Simulation summary

At the HSE06 level, Al2CaP2 in R-3m shows a volume of 21.3 Å³ per atom.
At the r²SCAN level, Ta2HfScC4 in P2/m shows a volume of 11.7 Å³ per atom.
At the PBEsol level, Pd3Ba2O5 in Cmmm (at 15 GPa) shows a volume of 13.6 Å³ per atom.
Experimentally, ZnF2 (P42/mnm) has a volume of 11.55 Å³/atom (diffraction). At the r²SCAN level, ZnF2 in P42/nmc shows a volume of 11.1 Å³ per atom.
According to PBEsol, Al2Ag5CuNi2 in Pm has a volume of 14.7 Å³ per atom.
According to SevenNet-l3i5+D3(BJ) (machine-learned potential), AlGaHgTe2SSe in P1 has a volume of 28.0 Å³ per atom.
In the lab, BiNbO4 (P-1) shows a volume of 13.55 Å³/atom (diffraction). According to r²SCAN, BiNbO4 in C2/c has a volume of 15.5 Å³ per atom.
Measurements on ZrSiO4 (I41/amd) find a volume of 10.88 Å³/atom (diffraction). At the HSE06 level, ZrSiO4 in I41/amd shows a volume of 10.9 Å³ per atom.
According to r²SCAN, AlTi4Si2N8 in R3m has a volume of 10.0 Å³ per atom.
At the r²SCAN level, Mn3P2 in Pnma shows a volume of 14.2 Å³ per atom.
At the r2SCAN+D3(BJ) level, CCl2F2 in Fdd2 (at 4 GPa) shows a volume of 15.5 Å³ per atom.
At the r²SCAN level, Cu2Zn3 in Imma shows a volume of 13.6 Å³ per atom.
According to r²SCAN, YScIn2N4 in P2/m (+2.4% biaxial strain in the (001) plane) has a volume of 13.3 Å³ per atom.
According to r2SCAN+rVV10, DyNaSe2 in R-3m has a volume of 25.0 Å³ per atom.
At the PBEsol level, Zn2SSe in I-42d shows a volume of 20.7 Å³ per atom.
At the r²SCAN level, Al8W3 in C2/m shows a volume of 14.9 Å³ per atom.
According to rev-vdW-DF2, Mg2Ga2TeS4 in P-3m1 has a volume of 22.4 Å³ per atom.
According to SevenNet-0 (machine-learned potential), K2PtTe2 in Cmc21 has a volume of 34.9 Å³ per atom.
According to r²SCAN, Al2Nb3Ti3C4 in P3m1 has a volume of 13.0 Å³ per atom.
According to r²SCAN, Zn2HgCdTe4 in Cm (-1% uniaxial strain along [100]) has a volume of 31.6 Å³ per atom.
According to PET-OMAD-S (machine-learned potential), AgPtCa6 in Amm2 (+1.5% uniaxial strain along [010]) has a volume of 31.1 Å³ per atom.
According to r²SCAN, NbCs3O4 in Imm2 (+1.5% biaxial strain in the (001) plane) has a volume of 26.7 Å³ per atom.
In the lab, WO2 (P21/c) shows a volume of 11.09 Å³/atom (diffraction). According to HSE06, WO2 in Fm-3m has a volume of 9.7 Å³ per atom.
According to r²SCAN, Ag2CdSnTeS2Se in Cm has a volume of 27.5 Å³ per atom.